Formula & Space group & Case & Theory & Result & measured \\
\hline
LiOsO$_3$ & R-3 & - & r2SCAN & crystallographic density D$_x$ 7.53 g/cm3; decomposition energy ΔE$_d$ (compound minus competing phases) 67 meV/atom; E$_{coh}$ per atom 5.09 eV atom⁻¹ & - \\
KSbO$_2$ & C2/c & - & GW (G0W0@r²SCAN) & computed bandgap energy 3.78 eV & - \\
Zr$_3$TiSb$_2$ & P-4m2 & - & r2SCAN & r2SCAN resistivity of a square wire of width 8 nm at 300 K 44.0 micro-ohm cm & - \\
Al$_2$SeS & P-3m1 & 2D form, 1 monolayer & r2SCAN & CBM depth below vacuum 3.90 eV & - \\
GaAs & - & (001)-plane biaxial strain: +2.4%, cell clamped out of plane & PET-MAD-S 1.6 (machine-learned potential) & elastic strain energy 11.11 meV/atom; avg. in-plane stress (+ = tension) 3.108 GPa & - \\
Al2(CN2)3 & C2/m & - & HSE06 & computed direct band gap 4.21 eV & - \\
CuMnF$_4$ & I4/mcm & - & r2SCAN & mean atomic volume 11.2 Å3/atom & - \\
Lu$_6$MnBi$_2$ & P-62m & - & r2SCAN & crystallographic density D$_x$ 10.57 g/cm3; decomposition energy ΔE$_d$ (compound minus competing phases) -43 meV/atom; E$_{coh}$ per atom 4.22 eV atom⁻¹; total density of states (TDOS) at E$_F$ 0.46 per eV per atom & - \\
AlPO$_4$ & I-4 & - & r2SCAN & crystallographic density D$_x$ 2.20 g/cm3; decomposition energy ΔE$_d$ (compound minus competing phases) 7 meV/atom; E$_{coh}$ per atom 5.91 eV atom⁻¹ & AlPO4 (trigonal, P3121): density 2.566 g/cm³ (293 K) \\
MgZn$_2$O$_3$ & I-4m2 & - & r2SCAN & computed bandgap energy 1.95 eV & MgZn2O3 (alloy, P63mc): band gap 3.99 eV (film, optical transmission) \\
PtNiGeSi & Pm & neutral germanium monovacancy (8-fold site), 32-atom host supercell & PBE & mean outward displacement of first-shell atoms from the defect site -0.056 Å; maximum displacement of a host atom from its unrelaxed position 0.215 Å & - \\
CaAl$_2$Ge$_2$ & P-3m1 & - & optB88-vdW & ΔE$_f$ -0.49 eV atom⁻¹ & - \\
ScGaN$_2$ & R-3m & - & PW91 & effective mass of electrons 0.51 m_0 & - \\
BaCd$_2$Pb$_2$ & I4/mmm & - & r2SCAN & hyperbolic window width ΔE 0.00 eV; metric chroma (C*) 2; perceptual lightness L* 80; a* value -1; yellowness (b*) 1; smallest principal value of ħω_p 3.58 eV & - \\
ZrTi2HfN4 & P4mm & - & PBEsol & DOS within ~0.2 eV of E$_F$ 0.379 states/eV per atom; G$_H$ 170.9 GPa; VRH-averaged elastic modulus E 423.9 GPa; C11 499.0 GPa; C12 220.1 GPa; C13 110.5 GPa & - \\
HfCuSn & P63mc & - & r²SCAN, from the Fermi surface & ⟨ω$_p$⟩ 3.35 eV & - \\
Cd$_2$SSe & P-4m2 & uniaxially strained by +2% along [001] & rev-vdW-DF2 & computed bandgap energy 0.54 eV & - \\
InGa2Sb3 & I-4m2 & - & PET-OMAD-S (machine-learned potential) & bulk modulus K 45 GPa & - \\
Ta3Co2Ge3C & P63/mcm & - & r2SCAN & ΔE$_f$ -0.25 eV atom⁻¹ & - \\
ZnSe$_2$O$_5$ & Pbcn & - & r²SCAN with independent particles and HSE06's gap, at 589 nm & birefringence Δn at 589 nm for a photon energy below the direct gap 0.087; refractive index at 589 nm (for photon energies below the direct gap) 2.03 & - \\
NaTa(BO$_3$)$_2$ & R-3c & - & r2SCAN & computed direct band gap 4.78 eV & - \\
Au$_2$S & Pn-3m & pressurized to 1 GPa & PBEsol & lowest optical phonon frequency at Γ (imaginary shown as negative) 14.19 cm-1 & - \\
AlAs & - & - & PBEsol & directionally averaged hole effective mass (harmonic mean) 0.232 m_0 & - \\
LaIrSi3 & I4mm & +2% biaxial strain in the (001) plane & PW91 & mean atomic volume 18.9 Å3/atom & unstrained LaIrSi3 (I4mm): volume 17.99 Å³/atom (diffraction) \\
CsP3O8 & P1 & start: r²SCAN & G0W0@r²SCAN & lowest direct r2SCAN+G0W0 bandgap 9.00 eV; offset of the smallest direct gap above the band gap in G0W0 starting from r2SCAN 0.04 eV & - \\
NiP$_2$O$_6$ & P-31m & - & r²SCAN+U & crystallographic density D$_x$ 4.70 g/cm3 & - \\
LiSiBO$_4$ & C222$_1$ & - & r2SCAN & crystallographic density D$_x$ 2.76 g/cm3; decomposition energy ΔE$_d$ (compound minus competing phases) -6 meV/atom; E$_{coh}$ per atom 6.17 eV atom⁻¹ & - \\
CaMgPt$_2$O$_6$ & C2/m & temperature: 300 & Boltzmann equation in PET-MAD, on a structure that the potential relaxed and DFT didn't & relative coherence contribution to the lattice thermal conductivity at 300 K (BTE, machine-learned potential) 1 %; relative weight of the four-phonon channel in the scattering of phonons that carry heat, from MLIP-based Boltzmann transport at 300 K 5 %; phonon MFP at 50% of cumulative κ$_L$ at 300 K from the Boltzmann transport equation with an MLIP 49.5 nm & - \\
LuScSnI2 & P2/m & - & r2SCAN & crystallographic density D$_x$ 5.86 g/cm3; E$_{coh}$ per atom 3.95 eV atom⁻¹ & - \\
LaHg$_2$ & P6/mmm & - & PET-OMAD-S (machine-learned potential) & lowest optical phonon frequency at Γ (imaginary shown as negative) 44.37 cm-1 & - \\
RuAl & P6$_3$/mmc & cell parameters taken from AgAl & PBE & DOS within ~0.2 eV of E$_F$ 1.186 states/eV per atom; Fermi velocity averaged over the Fermi surface 3.172 10⁵ m/s & - \\
CuAlSiTe$_4$ & I-4 & - & r²SCAN+rVV10 & crystallographic density D$_x$ 5.24 g/cm3; decomposition energy ΔE$_d$ (compound minus competing phases) 21 meV/atom; E$_{coh}$ per atom 3.49 eV atom⁻¹ & CuAlSiTe4 (tetragonal): density 4.86 g/cm³ (calculated from X-ray cell) \\